Simulation summary

Calculations on antiperovskite Ca₃PbO (Pm3̄m) with LAK yield a volume per atom of 23.4 Å³/atom. In experiments on it, the volume is 22.77 Å³/atom (diffraction).